Computed values

## aragonite CaCO3, Cu_i, in the growth limit that most favours this defect
r2SCAN with HSE06 band edges results
remark: further charges may be stable
defect formation energy at the valence band maximum (q = +2): -1.74 eV
defect formation energy at the valence band maximum (q = +1): -0.36 eV
defect formation energy at the valence band maximum (q = 0): 5.00 eV
defect formation energy at the valence band maximum (q = -1): 10.23 eV

## Co4 Pd6 Pt4 Zn1 [I4/mmm, #139]
PBEsol results
D_calc: 14.07 g/cm3
energy relative to competing phases: 41 meV/atom
density of states at the Fermi energy: 0.95 per eV per atom

## kesterite Cu2ZnSnS4, biaxially strained by -1.2% in the (001) plane
PBEsol results
lowest Γ-point phonon frequency excluding acoustic modes (imaginary reported as negative): 77.15 cm⁻¹
mean phonon thermal conductivity κ_ph at a temperature of 300 K: 13.17 W/m·K
lattice thermal conductivity perpendicular to the c axis at 300 K: 13.01 W/m·K
κ_ph ∥ c at 300 K: 13.48 W/m·K
average lattice thermal conductivity of the isotopically pure crystal at 300 K: 13.46 W/m·K
observed: unstrained Cu2ZnSnS4 (I-4): thermal conductivity = 4.72 W/(m K) (300 K), thermal conductivity = 5.1 W/(m K) (single crystal, 295 K, 3-omega method)

## As4 Cu6 S9 [P1, #1], As_Cu, at (0.13, 0.05, 0.4) on Wyckoff site 1a, growth optimized to form this defect
r2SCAN with HSE06 band edges results
remark: further charges may be stable
E_form (E_F at midgap): 2.32 eV

## K1 O10 V4 [Cmcm, #63]
AM05 results
spin moment at the V site: 0.00 Bohr magnetons

## Co1 Ge1 Y1 [P4/nmm, #129]
r2SCAN results
bulk modulus B_0: 89 GPa

## Ba1 Ge2 Pt1 Rh1 [I-4m2, #119]
r2SCAN results
wavelength of the dip in R(λ): 460 nm
reflectance at the dip: 36 %

## HfMnAs2 [P-6m2]
r2SCAN results
DOS at E_F with SOC: 0.49 per eV per atom

## BaEuZr2O6 [P4/mmm]
r2SCAN results
splitting between the top valence band and the next same-spin band: 0.00 eV

## K2Na4Co2O5 [P42/mnm]
r2SCAN+rVV10 results
magnetic moment per atom: 0.0 μB per atom

## Sr6Au2In [Immm]
r2SCAN results
theoretical band gap with SOC: 0.00 eV

## C1 N2 Nb1 Ta2 [Cm, #8]
HSE06 results
average DOS within approximately ±0.4 eV of the Fermi level: 0.347 states/eV per atom
enthalpy of mixing ΔH_mix from the Amm2 end members Ta2NbN3 and Ta2NbC3: -15.37 meV/atom

## Sc2S3 [C2/c]
r2SCAN+rVV10 results
magnetic moment per atom: 0.0 μB per atom

## Al3 Ga1 In4 Sb8 [P-4m2, #115]
r2SCAN results
electron effective mass m*: 0.05 m0

## I41md TaP(001) on Pm-3m BaSnO3(110), fit 3
r2SCAN+rVV10 with HSE06 band edges results
remark: this method failed a lab check: a barrier's change between two metals on one substrate
Schottky barrier height for electrons: -0.949 eV
Schottky barrier height for holes: 3.53 eV

## In2S3 [C2/m]
r2SCAN results
average Bader volume of In: 15.2 Å3
average Bader volume of S: 28.4 Å3

## Y3RuPt2 [Cmmm], 99Ru Mössbauer spectrum
r2SCAN results
isomer shift (IS) at the Ru site relative to Ru metal: -0.20 mm/s
Mössbauer quadrupole coupling of ruthenium: 0.12 mm/s
V_zz(Ru): 1.60 ×10²¹ V/m²
η_Q(Ru): 0.33

## As1 Mn1 Pd1 [P-62m, #189]
r2SCAN results
volume dependence of the magnetic moment, ∂ln m/∂ln V: 0.44
hydrostatic bulk modulus: 119 GPa

## Mg4 Sn3 Sr1 [P4/mmm, #123]
r2SCAN results
Sn 5s electron count per atom (filled states): 1.6
E_F-referenced center of mass of the occupied Sn 5s partial DOS: -7.92 eV
Sn 5p electron count per atom (filled states): 4.3
E_F-referenced center of mass of the occupied Sn 5p partial DOS: -2.54 eV

## alpha-SnSe [Pnma, #62], Sn_i
r2SCAN+rVV10 with HSE06 band edges results
remark: further charges may be stable
ZPL (e⁻ capture at q = +1): 0.74 eV
emission linewidth at 300 K for electron capture by the +1 charge state: 0.30 eV

## Ca1 La2 N6 Ta2 [I4/mmm, #139], CB electrons
HSE06+SOC results
900 K Seebeck coefficient when doped to 1e+18 carriers per cubic centimeter: -427 μV/K
900 K Seebeck coefficient when doped to 1e+19 carriers per cubic centimeter: -390 μV/K
900 K Seebeck coefficient when doped to 1e+20 carriers per cubic centimeter: -214 μV/K
900 K Seebeck coefficient when doped to 1e+21 carriers per cubic centimeter: -79 μV/K

## Au1 Cu1 In2 Se4 [I-4, #82]
BEEF-vdW results
ΔE_f: -0.4 eV/atom

## C9H11ClFNPd [P-1, #2]
r2SCAN+rVV10 results
m_e* (DOS): 14 m0
conduction band effective density of states N_c at 300 K: 1.3e+21 cm⁻³
energy offset of the second conduction band from the first: 0.00 eV
effective mass of holes: 7.4 m0
density of states effective mass of holes: 6.4 m0
effective density of states in the valence band at 300 K: 4e+20 cm⁻³

## Mg2Co5SiB2 [P4/mbm]
r2SCAN results
optical absorption per unit volume of a small spherical particle in water between 400 and 700 nm: 18 μm²/μm³
optical absorption per unit volume of a small spherical particle in water between 700 and 1350 nm: 5.7 μm²/μm³